* TaWC (tantalum tungsten carbide) (P3m1): DFT (PBE) density of states within about 0.2 eV of the Fermi level 0.337 states/eV per atom, mean Fermi velocity 6.583 10⁵ m/s, Drude plasma energy (mean over directions) 5.631 eV, Drude plasma energy (in the basal plane) 5.411 eV, Drude plasma energy (along c) 6.047 eV, resistivity times mean free path, ρλ (mean over directions) 11.14 10⁻¹⁶ Ω m²
* H1 N1 Ti2 (P3m1): phonons alone in r2SCAN, at 300 K mean free path of electrons at 300 K in r2SCAN 13.5 nm
* B1 N2 Sc1 (R-3m): DFT (r2SCAN) bulk modulus 154 GPa
* TaTiMoP3 (tantalum titanium molybdenum phosphide) (P3m1): DFT (PBEsol) lowest optical phonon at the zone centre (negative if imaginary) 141.0 cm⁻¹
* B2 K1 O6 P1 (Cc): r2SCAN, of the electrons alone, at long wavelengths birefringence 0.055, refractive index 1.485
* zinc-blende ZnSe (F-43m): DFT (LDA) volume 21.7 Å³ per atom [observed: volume 22.55 Å³/atom (diffraction)]
* F1 O1 Rh1 (P21/c): DFT (r2SCAN) electronic permittivity by r2SCAN 10.26
* CuPt-type In0.5Ga0.5P: r2SCAN+rVV10 net magnetic moment 0.00 μB per atom
* HfZrCN (P3m1), on the lattice of HfNbCN: DFT (r2SCAN) density of states within about 0.2 eV of the Fermi level 0.267 states/eV per atom, mean Fermi velocity 5.849 10⁵ m/s
* Fe2NbVO6 (iron niobium vanadium oxide) (R3): DFT (r2SCAN) formation energy -2.22 eV per atom
* TiWO5 (titanium tungsten oxide) (Pmn21), (100)-oriented surface, film 5.7 angstroms in thickness: MACE-MPA-0 (machine-learned potential) surface energy 0.59 J/m²
* MgV4O5 (magnesium vanadium oxide) (C2/m): DFT (r2SCAN) largest atomic moment 2.09 μB, magnetisation 0.00 T, lead of parallel spins over the best other order -399 meV per magnetic atom
* D022 titanium trialuminide (I4/mmm), +1% [110] uniaxial strain: DFT (PBEsol) volume 15.7 Å³ per atom
* silicon carbide (P-6m2), (0001)-plane biaxial strain: -0.5%: rev-vdW-DF2 shear modulus (Hill average) 60.58 GPa, Young's modulus (Hill average) 150.8 GPa, elastic constant C11 535.0 GPa, elastic constant C12 186.5 GPa, elastic constant C13 5.08 GPa [observed: unstrained SiC (phase not stated): shear modulus 168.3 GPa (298 K, sample density 3.128 g/cm3); unstrained SiC (α, P63mc): Young's modulus 466 GPa (ceramic, sintered, Hexoloy)]
* BaAl3Si (barium aluminum silicide) (I4mm): phonons alone in r2SCAN, at 300 K mean free path of electrons at 300 K in r2SCAN 8.4 nm
* half-Heusler niobium iron antimonide: DFT (PBEsol) shear modulus (Hill average) 87.32 GPa, Young's modulus (Hill average) 226.2 GPa, elastic constant C11 342.0 GPa, elastic constant C12 105.4 GPa, elastic constant C44 71.13 GPa
* ordered AlP0.5As0.5 (P3m1), (11-20)-plane biaxial strain: -1.2%: PET-OMat-S+D3(BJ) (machine-learned potential) energy relative to the unstrained cell 3.055 meV/atom, mean in-plane stress, positive in tension -1.871 GPa
* RaPdI4 (radium palladium iodide) (P21/c): r2SCAN+rVV10 volume 38.4 Å³ per atom
* carbon (Fd-3m), (001)-plane biaxial strain: -0.8%: revPBE mean electron effective mass 0.40 electron masses [observed: unstrained C (diamond, Fd-3m): electron mass 0.386 m_e (single crystal, conductivity, time-resolved cyclotron resonance)]
* L12 LaPd3: DFT (PBEsol) volume 17.9 Å³ per atom [observed: volume 18.98 Å³/atom (diffraction)]
* NaZnNi3O5 (P-1): DFT (r2SCAN) volume 9.6 Å³ per atom
* O4 Se1 Te1 Th3 (I4mm): DFT (r2SCAN) density 9.39 g/cm³, energy above competing phases 18 meV/atom, cohesive energy 7.20 eV/atom
* T2-MgAl2C2, (11-20)-plane biaxial strain: +1.6%: LDA (VWN) (remark: doubtful) hole mass (harmonic mean over directions) 0.619 m_e
* Hg2MoO4·H2O (P1): hybrid DFT (HSE06) computed band gap 3.52 eV